compound, symmetry, system, functional, remark, result, experiment
CaV4O8, Cm, -, GW (G0W0@r2SCAN), -, quasiparticle weight at the valence band maximum 0.59; Z_CBM 0.59, -
Zn (10-10)/monolayer PtSe2 junction, -, -, r2SCAN+rVV10 with HSE06 band edges, "this method failed a lab check: a barrier's change between two contacts, against spectra", n-SBH 0.755 eV; p-SBH 0.986 eV, -
O8 Si3 Sn1, Pmmm, -, PBEsol, -, "wavenumber of the lowest-lying optical phonon at the Brillouin zone centre (negative if imaginary) 131.4 1/cm; orientationally averaged electronic relative permittivity εr,∞ 3.797; lattice thermal conductivity (κxx + κyy + κzz)/3 at 300 K 18.55 W m-1 K-1; isotropic average of the lattice thermal conductivity tensor at 300 K in the absence of isotopic disorder 19.02 W m-1 K-1; long-wavelength refractive index n∞ averaged over polarisation directions 1.949", -
YAG (yttrium aluminum garnet), Ia-3d, -, SevenNet-0 (machine-learned potential), -, enthalpy of formation -3.31 eV atom⁻¹, "formation enthalpy = -7177 kJ/mol (298 K, calorimetry)"
Ca1 La1 Ru2 Sn2, P4mm, tin-119 Mössbauer spectra, r2SCAN, -, average isomer shift relative to CaSnO3 or SnO2 1.72 mm/s, -
Al1 As2 Bi2 In3, P3m1, on the lattice of In3AlAs2Sb2, r2SCAN, -, wavenumber of the lowest-lying optical phonon at the Brillouin zone centre (negative if imaginary) 11.92 1/cm, -
Ir4 O24 Sr11, I4_1/a, at 300 K, r2SCAN, -, median heat-carrier MFP 32 nm; thermal-conductivity-weighted median phonon group velocity 2.6 km s⁻¹; median relaxation time of heat-carrying phonons 9.8 ps, -
Cu2 Mg1 Ni1, I4/mmm, -, r2SCAN, -, unscreened Drude ħω_p 6.42 eV; smallest principal value of unscreened ħω_p 6.20 eV; ħω of the lowest plasmon 10.79 eV; plasmonic figure of merit −ε′/ε″ at 633 nm 0.39; absorptance averaged over the solar spectrum in the opaque limit 31 %; visible light transmittance of a 10 nm film 26 %, -
potassium manganate(VI), Pnma, -, r2SCAN+U, -, enthalpy of formation -1.69 eV atom⁻¹, formation enthalpy = -1180 kJ/mol (orthorhombic)
Al1 In1 O3, P6_3/mmc, hole-type charge carriers, HSE06 + spin-orbit coupling, -, maximum PF/τ at 300 K 28 ×10¹⁰ W/(m K² s); maximum PF/τ at 600 K 60 ×10¹⁰ W/(m K² s); maximum PF/τ at 900 K 76 ×10¹⁰ W/(m K² s), -
Ca1 O12 Sr3 Ti4, Pm, -, r2SCAN, -, net spin moment 0.00 μB per atom, -
Sb3Se4, R-3m, "(01-12) surface, ending in Se over Se and Sb", r2SCAN+rVV10, -, "shift of the outer Se atoms toward the vacuum, relative to the slab midplane -0.02 angstrom", -